Simulation summary

Q: What does r2SCAN meta-GGA give for rhombohedral In2GaAl2Sb5 (space group R3m, rhombohedral) (pressurized to 2 GPa)?
A: The V/N is 30.4 Å³ per atom.

Q: What does B3LYP give for matlockite-type BiOI (remark: it relaxed far from the starting structure)?
A: The V/N is 39.0 Å³ per atom.
Measurements on it find a volume of 24.34 Å³/atom (295 K, diffraction).

Q: What does r2SCAN+rVV10 give for Cs2PuBr2Cl4 (space group I4/mmm)?
A: The V/N is 33.4 Å³ per atom.

Task: estimate the HSEsol result for PbIn15Te8S16 (space group Cm).
Answer: V/N 31.7 Å³ per atom

Task: estimate the r2SCAN+U result for tetragonal AlVWO6 (space group P4_2nm, tetragonal).
Answer: V/N 10.1 Å³ per atom

Task: estimate the r2SCAN meta-GGA result for Hf2Ta3Ir (space group P63/mmc).
Answer: V/N 19.0 Å³ per atom

Q: What does r2SCAN meta-GGA give for stannite Cu2HgSnSe4 (space group I-42m)?
A: The V/N is 24.7 Å³ per atom.
Measurements on it find a volume of 24.25 Å³/atom (diffraction).

Task: estimate the r2SCAN+rVV10 result for a random alloy of In0.927La0.073P (space group F-43m).
Answer: V/N 25.9 Å³ per atom

Task: estimate the HSE06 hybrid DFT result for tetragonal UNi2Ge2 (space group I4/mmm, tetragonal) (remark: not the ground state).
Answer: V/N 16.0 Å³ per atom
As measured, it has a volume of 15.96 Å³/atom (diffraction).

Task: estimate the r2SCAN+rVV10 result for monoclinic C18H20N6O10 (space group C2, monoclinic).
Answer: V/N 9.1 Å³ per atom

Task: estimate the r2SCAN meta-GGA result for Sr2NbO4 (space group I4/mmm).
Answer: V/N 14.6 Å³ per atom

Q: What does r2SCAN+rVV10 give for monoclinic CaSb2S4 (space group C2, monoclinic)?
A: The V/N is 25.3 Å³ per atom.

Task: estimate the r2SCAN meta-GGA result for La8Ag2Sn (space group C2/m).
Answer: V/N 32.2 Å³ per atom

Q: What does r2SCAN meta-GGA give for tetragonal Sc3MnCu2 (space group P4/mmm, tetragonal)?
A: The V/N is 17.8 Å³ per atom.

Task: estimate the r2SCAN+D3(BJ) result for orthorhombic Ba2Sb2O7 (space group Imma, orthorhombic).
Answer: V/N 14.7 Å³ per atom

Task: estimate the PET-OMAD-S (machine-learned potential) result for rhombohedral Ba3Se (space group R-3m, rhombohedral).
Answer: V/N 50.3 Å³ per atom